crystal & space group & system & theory & remark & result & experiment \\
\hline
V2O5 (vanadium oxide) & Pnma, No. 62 & F-for-O substitution (F_{O}), 4c (0.29, 0.25, 0.88) & r2SCAN+rVV10 with HSE06 band edges & - & zero phonon line (hole capture at charge 0) 2.58 eV; relaxation energy (hole capture at charge 0) 0.38 eV; mean phonon energy (hole capture at charge 0) 83 meV; lower bound on the Huang Rhys factor (hole capture at charge 0) 4.6; classical barrier to nonradiative capture (hole capture at charge 0) 3.20 eV; emission peak if radiative (hole capture at charge 0) 2.20 eV & - \\
Hf3ZrO8 (hafnium zirconium oxide) & P-1, No. 2 & conduction-band electrons & HSE06+SOC & - & Seebeck coefficient at 300 K (doping 1e+18 per cm³) -579 μV/K; Seebeck coefficient at 300 K (doping 1e+19 per cm³) -382 μV/K; Seebeck coefficient at 300 K (doping 1e+20 per cm³) -195 μV/K; Seebeck coefficient at 300 K (doping 1e+21 per cm³) -58 μV/K & - \\
RbRuS2 (rubidium ruthenium sulfide) & C2/c, No. 15 & pressure: 1.5 GPa & DFT-PBEsol & doubtful: the average over energy may be far from the value at the Fermi level itself, and can even change the other way & density of states within about 0.2 eV of the Fermi level 0.595 states/eV per atom & - \\
amorphous Al50Ta50 oxide & - & - & r2SCAN with HSE06's shift & a learned potential made the glass & computed Tauc gap 4.929 eV; refractive index at 633 nm 1.904 & - \\
zirconium(10-11) on lanthanum lutetium oxide (100) & - & - & r2SCAN+rVV10 & this method failed a lab check: work of separation & work of separation 1.99 J/m² & - \\
scheelite-type BiNaO8W2 & I-4, No. 82 & - & DFT-HSE06 & - & computed band gap 4.22 eV & BiNaO8W2 (alloy, I41/a): band gap = 3.6 eV (10 K, optical transmission) \\
CdZnTe2 (cadmium zinc telluride) & P-4m2, No. 115 & at a temperature of 300 K & r2SCAN+rVV10 & - & lattice thermal conductivity 5.6 W/(m K); isotopically pure lattice thermal conductivity 5.7 W/(m K); lattice thermal conductivity in 100 nm grains 3.0 W/(m K); lattice thermal diffusivity 4.4 mm²/s; isochoric heat capacity 1.29 MJ/(m³ K); heat capacity weighted anharmonic linewidth percent of frequency 1.5 & Cd0.5Zn0.5Te (alloy, F-43m): thermal conductivity = 2.473 W/(m K) (295 K, photopyroelectric diffusivity and effusivity) \\
NiGa2Te4 (nickel gallium telluride) & P1, No. 1 & - & r2SCAN+rVV10 & - & mean on site force constant (Ni) 111 N/m; mean on site force constant (Ga) 119 N/m; mean on site force constant (Te) 110 N/m & - \\